{"compound": "hafnium tin carbide MAX phase", "space_group": "P6_3/mmc, No. 194", "method": "HSEsol", "enthalpy of formation [eV per atom]": -0.9}
{"compound": "In2MgSe2Te2", "space_group": "C2, No. 5", "method": "SevenNet-0 (machine-learned potential)", "enthalpy of formation [eV per atom]": -0.6}
{"compound": "BaBi4In3", "space_group": "C2/m, No. 12", "method": "r2SCAN+rVV10", "enthalpy of formation [eV per atom]": -0.2}
{"compound": "BiIn3S4", "space_group": "Cc, No. 9", "method": "r2SCAN+rVV10", "enthalpy of formation [eV per atom]": -0.5}
{"compound": "InOPuS2", "space_group": "P4/nmm, No. 129", "method": "DFT (r2SCAN)", "enthalpy of formation [eV per atom]": -1.9}
{"compound": "CuPr2Sn4", "space_group": "Pnma, No. 62", "method": "DFT (r2SCAN)", "enthalpy of formation [eV per atom]": -0.6}
{"compound": "C15 GdIr2", "method": "vdW-DF3-opt2", "enthalpy of formation [eV per atom]": -0.8, "measured": "formation enthalpy = -210 kJ/mol (powder, direct synthesis calorimetry)"}
{"compound": "ordered In0.4Ga0.6P0.4Sb0.6", "space_group": "R3m, No. 160", "method": "PET-MAD-S 1.6 (machine-learned potential)", "enthalpy of formation [eV per atom]": -0.2}